compound & space group & case & functional & remark & result & experimental value \\
\hline
TiNbS4 & Pmma & - & r²SCAN & the magnetic order is undecided & largest atomic moment 0.35 μB; magnetisation 0.10 T; size of the spin polarisation at Fermi level 99 %; lead of parallel spins over the best other order 0.0 meV per magnetic atom & - \\
LiBaF3 & Pm-3m & start: r²SCAN & GW (G₀W₀@r2SCAN) & - & theoretical band gap 10.88 eV & optical gap = 10.08 eV (single crystal, VUV absorption edge) \\
tetragonal BInN2 & No. 122 & - & GW (G₀W₀@PBE) & - & theoretical smallest direct gap 2.903 eV & - \\
cubic LuRu2Sb & No. 225 & - & a learned potential, quasi-harmonic to first order, on a structure that the potential relaxed and DFT didn't & - & thermal expansion along c at 300 K by a learned potential 8.1 10⁻⁶/K & - \\
AlB2-type TiB2 & P6/mmm & - & r²SCAN & - & Poisson's ratio (Hill average) 0.117; longitudinal speed of sound in a polycrystal 11.70 km/s; transverse speed of sound in a polycrystal 7.702 km/s; elastic Debye temperature 1230 K & Poisson's ratio = 0.11 (AlB2 type), longitudinal speed of sound = 11.3 km/s (ceramic, ultrasonic velocity), transverse speed of sound = 7431 m/s (ceramic), Debye temperature = 1024 K \\
tetragonal AuP & No. 142 & - & r²SCAN & - & formation energy -0.05 eV/atom & - \\
HgF2 & Fm-3m & -2.4% uniaxial strain along [111] & r²SCAN & - & lattice constant a 5.561 Å; density 9.224 g/cm³; mean distance to the nearest neighbour 2.359 Å; shortest distance from F to its first shell of neighbours 2.359 Å; longest distance from F to its first shell of neighbours 2.424 Å; mean transverse strain 1.164 % & unstrained HgF2 (fluorite type, Fm-3m): a = 5.54 Å \\
hexagonal K2O (potassium oxide) & No. 189 & - & HSE06+D3 & - & volume 18.2 Å³/atom & K2O (Fm-3m): volume = 22.22 Å³/atom (diffraction) \\
tetragonal LaRu2P2 & No. 139 & - & PBEsol, harmonic & - & lowest optical phonon at Γ (negative if imaginary) by PBEsol 99 cm⁻¹; highest phonon at Γ without the LO shift by PBEsol 387 cm⁻¹; lowest phonon among the waves that double the cell (negative if imaginary) by PBEsol 55 cm⁻¹; most imaginary phonon (negative, or 0 if there is none) by PBEsol 0 cm⁻¹; top of the phonon spectrum by PBEsol 392 cm⁻¹; mean phonon frequency by PBEsol 222 cm⁻¹ & - \\
orthorhombic LiDyTi2O6 & No. 31 & - & r²SCAN & - & largest coupling of a longitudinal thickness vibration 21.1 %; largest longitudinal piezoelectric strain coefficient 36.4 pC/N; largest longitudinal piezoelectric stress coefficient 4.32 C/m²; largest transverse coefficient e31,f of a clamped film 4.07 C/m²; largest longitudinal piezoelectric voltage coefficient 68.4 mV m/N; largest harvesting figure e31,f²/ε 31.8 GPa & - \\
cubic KPb2 & No. 227 & neutral missing lead atom, in the potassium-rich limit, using a cell of 24 atoms & SCAN & doubtful: it includes the strain energy of another functional's geometry & formation energy 0.52 eV & - \\
rhombohedral BaSc2B2O7 & No. 155 & - & HSE & - & theoretical smallest direct gap 5.736 eV & - \\
trigonal yttrium oxyfluoride & - & - & GGA-PBE & - & density 5.11 g/cm³; energy above competing phases 16 meV/atom; cohesive energy 6.69 eV/atom & density = 5.23 g/cm³ (rhombohedral, powder, X-ray density, X-ray diffraction) \\
orthorhombic Nb2CN & No. 44 & (100) face, slab thickness = 7.6 Å & GGA-PBEsol & - & density of states within about 0.2 eV of the Fermi level 0.728 states/eV per atom & - \\
CsAu3Se2 & P-3m1 & - & GW (G₀W₀@PBE) & - & theoretical band gap 2.58 eV & - \\
orthorhombic KCoF4 & No. 63 & - & r2SCAN+U & - & density 3.26 g/cm³ & - \\